hexagonal ZIS (No. 156); HSE06; theoretical bandgap energy 1.07 eV [measured: ZnIn2S4 (hexagonal, P63mc): band gap 2.4 eV (powder, UV-vis diffuse reflectance)]
rhombohedral AlBNP (No. 160), [1-100], [0001] shear strain component = +3%; PBE0@PBE; theoretical bandgap energy 1.98 eV
cubic BiInNa₂ (No. 225); HSE06; theoretical bandgap energy 0.00 eV
triclinic NbMg₂N₃ (No. 2); HSE06; theoretical bandgap energy 2.03 eV
Bi2ZnTiO6 (Pm); HSE06; theoretical bandgap energy 3.12 eV
triclinic InN₂O₆F (No. 2); HSE06; theoretical bandgap energy 4.51 eV
tetragonal Ni₂Mg₄SiO₈ (No. 139); HSE06; theoretical bandgap energy 4.89 eV
cubic indium (In) (No. 225), (001)-oriented surface, slab thickness = 9.5 Å; LDA; theoretical bandgap energy 0.00 eV [measured: bulk In (phase not stated): band gap 0 eV (a metal, no gap)]
cubic CsPbF3 (Pm-3m); HSE06; theoretical bandgap energy 3.81 eV
w-boron nitride, (10-10)-plane biaxial strain: +1%; HSE06@PBE; theoretical bandgap energy 6.54 eV [measured: unstrained BN (hexagonal, P63/mmc): band gap 6.0 eV (direct)]
cubic silicon dioxide (SiO₂) (No. 227); GGA-PBE; theoretical bandgap energy 5.37 eV [measured: SiO2 (phase not stated): band gap 9.0 eV (indirect)]
rock-salt ZrN (Fm-3m), +1.5% shear strain between [110] and [001]; r²SCAN; theoretical bandgap energy 0.00 eV [measured: unstrained ZrN (NaCl type, Fm-3m): band gap 0 eV (a metal, no gap)]
AuCuV2Se4 (P-6m2), at 5 GPa; GGA-PBE; theoretical bandgap energy 0.00 eV
cubic zinc(II) selenide, at 1 GPa; B3PW91; theoretical bandgap energy 2.62 eV [measured: ZnSe (F-43m) at ambient pressure: band gap 2.7 eV (bulk)]
wurtzite indium(III) antimonide (No. 186); HSE06+D3; theoretical bandgap energy 0.62 eV [measured: InSb (F-43m): band gap 0.17 eV (298 K)]
Cs6AgSbTe (P-6); HSE06; theoretical bandgap energy 1.01 eV